Calculated properties

trigonal Al₃As₂Ga₃P₄ (P3m1) by r²SCAN => lowest zone-center optical phonon frequency (negative if imaginary) 51.65 1/cm, mean linear thermal expansivity at 300 K 3.775 ppm/K, Grüneisen γ(300 K) 0.563, Cp at 300 K 259.4 J/(mol K), S(298.15 K) 315.1 J/(mol K)
hexagonal AsAuSr (P6₃/mmc) by r²SCAN => lowest zone-center optical phonon frequency (negative if imaginary) 52.22 1/cm, mean linear thermal expansivity at 300 K 15.22 ppm/K, linear thermal expansivity normal to the c-axis at 300 K 13.18 ppm/K, linear thermal expansivity along c at 300 K 19.29 ppm/K, Grüneisen γ(300 K) 1.661, Cp at 300 K 74.55 J/(mol K)
orthorhombic CrN₂W (Pmm2) by PET-OMAD-S (machine-learned potential) => lowest zone-center optical phonon frequency (negative if imaginary) 153.8 1/cm, mean linear thermal expansivity at 300 K 7.262 ppm/K, Grüneisen γ(300 K) 2.063, Cp at 300 K 78.88 J/(mol K), S(298.15 K) 76.00 J/(mol K)
trigonal Pb₂S₃Sr (P-3m1) by GGA-PBEsol => lowest zone-center optical phonon frequency (negative if imaginary) 45.14 1/cm, mean linear thermal expansivity at 300 K 16.97 ppm/K, linear thermal expansivity normal to the c-axis at 300 K 18.74 ppm/K, linear thermal expansivity along c at 300 K 13.44 ppm/K, Grüneisen γ(300 K) 1.936, Cp at 300 K 148.20 J/(mol K)
tetragonal CuIr (P4/nmm) by GGA-PBEsol => lowest zone-center optical phonon frequency (negative if imaginary) 121.1 1/cm, mean linear thermal expansivity at 300 K 8.533 ppm/K, Grüneisen γ(300 K) 1.953, Cp at 300 K 49.00 J/(mol K), S(298.15 K) 67.18 J/(mol K)
TiRuAl2 (F-43m) by GGA-PBEsol => lowest zone-center optical phonon frequency (negative if imaginary) 189.1 1/cm, mean linear thermal expansivity at 300 K 9.466 ppm/K, Grüneisen γ(300 K) 1.913, Cp at 300 K 88.72 J/(mol K), S(298.15 K) 96.80 J/(mol K)
orthorhombic germanium (Ge) (Cmcm) by GGA-PBEsol => lowest zone-center optical phonon frequency (negative if imaginary) 32.78 1/cm, mean linear thermal expansivity at 300 K 5.106 ppm/K, Grüneisen γ(300 K) 0.575, Cp at 300 K 23.23 J/(mol K), S(298.15 K) 33.66 J/(mol K); vs expt.: Ge (Fd-3m): linear thermal expansion coefficient 5.8 10⁻⁶/K (p-type), Grüneisen parameter 0.76 (high-temperature value, thermal expansion); Ge (diamond, Fd-3m): heat capacity 22.5 J/(mol K) (300 K); Ge (phase not stated): standard entropy 7.432 cal/(mol K) (298 K, crystalline)
hexagonal burnt lime (CaO) (P6₃/mmc) by r²SCAN => lowest zone-center optical phonon frequency (negative if imaginary) 186.4 1/cm, mean linear thermal expansivity at 300 K 12.07 ppm/K, linear thermal expansivity normal to the c-axis at 300 K 12.32 ppm/K, linear thermal expansivity along c at 300 K 11.56 ppm/K, Grüneisen γ(300 K) 1.609, Cp at 300 K 42.58 J/(mol K); vs expt.: CaO (Fm-3m): linear thermal expansion coefficient 13 10⁻⁶/K (ceramic, 293 to 1273 K), linear thermal expansion coefficient 14 10⁻⁶/K (ceramic, average), Grüneisen parameter 1.27, heat capacity 10.24 cal/(mol K) (298 K)
monoclinic diyttrium triselenide (Y₂Se₃) (C2/m) by PET-OMAD-S (machine-learned potential) => lowest zone-center optical phonon frequency (negative if imaginary) 73.11 1/cm, mean linear thermal expansivity at 300 K 11.22 ppm/K, Grüneisen γ(300 K) 0.936, Cp at 300 K 121.05 J/(mol K), S(298.15 K) 189.65 J/(mol K)
orthorhombic GeO₈Si₃ (Pmmm) by r²SCAN => lowest zone-center optical phonon frequency (negative if imaginary) 202.6 1/cm, mean linear thermal expansivity at 300 K 4.186 ppm/K, Grüneisen γ(300 K) 1.233, Cp at 300 K 175.4 J/(mol K), S(298.15 K) 112.10 J/(mol K)
orthorhombic cadmium diarsenide (CdAs₂) (Pna2₁) by PET-OMAD-S (machine-learned potential) => lowest zone-center optical phonon frequency (negative if imaginary) 33.37 1/cm, mean linear thermal expansivity at 300 K 6.246 ppm/K, Grüneisen γ(300 K) 0.608, Cp at 300 K 71.52 J/(mol K), S(298.15 K) 119.73 J/(mol K)
tetragonal BaMg₂P₂ (I4/mmm) by r²SCAN => lowest zone-center optical phonon frequency (negative if imaginary) 57.22 1/cm, mean linear thermal expansivity at 300 K 16.41 ppm/K, linear thermal expansivity normal to the c-axis at 300 K 14.78 ppm/K, linear thermal expansivity along c at 300 K 19.67 ppm/K, Grüneisen γ(300 K) 1.532, Cp at 300 K 115.20 J/(mol K)
orthorhombic SSe₂Y₂ (Immm) by GGA-PBEsol => lowest zone-center optical phonon frequency (negative if imaginary) 91.98 1/cm, mean clamped-ion dielectric constant 7.391, mean linear thermal expansivity at 300 K 9.612 ppm/K, Grüneisen γ(300 K) 0.858, Cp at 300 K 119.35 J/(mol K), S(298.15 K) 179.75 J/(mol K)
B20 nickel monosilicide (NiSi) by PET-OMAD-S (machine-learned potential) => lowest zone-center optical phonon frequency (negative if imaginary) 118.2 1/cm, mean linear thermal expansivity at 300 K 14.70 ppm/K, Grüneisen γ(300 K) 2.420, Cp at 300 K 46.08 J/(mol K), S(298.15 K) 53.02 J/(mol K); vs expt.: NiSi (Pnma): linear thermal expansion coefficient 12 10⁻⁶/K (approximate average for polycrystalline thin film), heat capacity 45.63 J/(mol K) (293 K), standard entropy 44.4 J/(mol K) (298 K)
orthorhombic N₅Sc₄Y (Immm) by GGA-PBEsol => lowest zone-center optical phonon frequency (negative if imaginary) 154.7 1/cm, mean linear thermal expansivity at 300 K 8.431 ppm/K, Grüneisen γ(300 K) 1.867, Cp at 300 K 197.2 J/(mol K), S(298.15 K) 169.2 J/(mol K)
full-Heusler GeRu₂Ti by r²SCAN => lowest zone-center optical phonon frequency (negative if imaginary) 204.3 1/cm, mean linear thermal expansivity at 300 K 7.021 ppm/K, Grüneisen γ(300 K) 1.914, Cp at 300 K 92.48 J/(mol K), S(298.15 K) 107.12 J/(mol K)
CsBr (R3m) by GGA-PBEsol => lowest zone-center optical phonon frequency (negative if imaginary) 44.56 1/cm, mean linear thermal expansivity at 300 K 38.49 ppm/K, linear thermal expansivity normal to the c-axis at 300 K 38.06 ppm/K, linear thermal expansivity along c at 300 K 39.36 ppm/K, Grüneisen γ(300 K) 1.589, Cp at 300 K 52.26 J/(mol K); vs expt.: CsBr (CsCl structure, Pm-3m): linear thermal expansion coefficient 46.5 10⁻⁶/K (283 K, dilatometer); CsBr (Pm-3m): linear thermal expansion coefficient 47.2 10⁻⁶/K (single crystal), linear thermal expansion coefficient 47.9 10⁻⁶/K (293 to 323 K), Grüneisen parameter 2 (283 K), heat capacity 52.9 J/(mol K) (298 K)
α-quartz silicon(IV) oxide (SiO2) (P3₂21) by PET-OMAD-S (machine-learned potential) => lowest zone-center optical phonon frequency (negative if imaginary) 123.2 1/cm, mean linear thermal expansivity at 300 K 5.527 ppm/K, linear thermal expansivity normal to the c-axis at 300 K 4.577 ppm/K, linear thermal expansivity along c at 300 K 7.429 ppm/K, Grüneisen γ(300 K) 0.286, Cp at 300 K 45.69 J/(mol K); vs expt.: linear thermal expansion coefficient 14 10⁻⁶/K (quartz, 293 to 473 K), linear thermal expansion coefficient 13 10⁻⁶/K (quartz, single crystal, in the basal plane, 298 K), linear thermal expansion coefficient 14 10⁻⁶/K (low quartz, along c, 273 to 833 K), Grüneisen parameter 0.668 (α-quartz, 293 K, from measured expansion, bulk modulus and heat capacity), heat capacity 44.22 J/(mol K) (at 296 K)
HfSe (P-6m2) by r²SCAN => lowest zone-center optical phonon frequency (negative if imaginary) 210.4 1/cm, mean linear thermal expansivity at 300 K 7.758 ppm/K, Grüneisen γ(300 K) 1.572, Cp at 300 K 47.82 J/(mol K), S(298.15 K) 65.98 J/(mol K)
arsenopyrite iron arsenide sulfide (FeAsS) by r²SCAN => lowest zone-center optical phonon frequency (negative if imaginary) 148.4 1/cm, mean linear thermal expansivity at 300 K 7.537 ppm/K, Grüneisen γ(300 K) 1.403, Cp at 300 K 64.11 J/(mol K), S(298.15 K) 61.62 J/(mol K); vs expt.: linear thermal expansion coefficient 10.3 10⁻⁶/K (300 to 673 K, in situ synchrotron X-ray diffraction), heat capacity 68.44 J/(mol K) (arsenopyrite, 298 K), standard entropy 68.5 J/(mol K) (arsenopyrite, 298 K)
cubic In₂OY₆ (Fm-3m) by PET-OMAD-S (machine-learned potential) => lowest zone-center optical phonon frequency (negative if imaginary) 52.40 1/cm, mean linear thermal expansivity at 300 K 12.68 ppm/K, Grüneisen γ(300 K) 1.496, Cp at 300 K 217.62 J/(mol K), S(298.15 K) 341.64 J/(mol K)
orthorhombic PtSnTe₄ (Imma) by r²SCAN => lowest zone-center optical phonon frequency (negative if imaginary) 38.75 1/cm, mean linear thermal expansivity at 300 K 6.180 ppm/K, Grüneisen γ(300 K) 0.433, Cp at 300 K 147.00 J/(mol K), S(298.15 K) 261.42 J/(mol K)
hexagonal trilithium phosphide (Li3P) (P6₃/mmc) by GGA-PBEsol => lowest zone-center optical phonon frequency (negative if imaginary) 132.1 1/cm, mean linear thermal expansivity at 300 K 21.14 ppm/K, linear thermal expansivity normal to the c-axis at 300 K 23.54 ppm/K, linear thermal expansivity along c at 300 K 16.33 ppm/K, Grüneisen γ(300 K) 1.100, Cp at 300 K 84.08 J/(mol K)
BaYAgS3 (Cmcm) by PET-OMAD-S (machine-learned potential) => lowest zone-center optical phonon frequency (negative if imaginary) 53.65 1/cm, mean linear thermal expansivity at 300 K 17.61 ppm/K, Grüneisen γ(300 K) 1.718, Cp at 300 K 144.84 J/(mol K), S(298.15 K) 216.18 J/(mol K)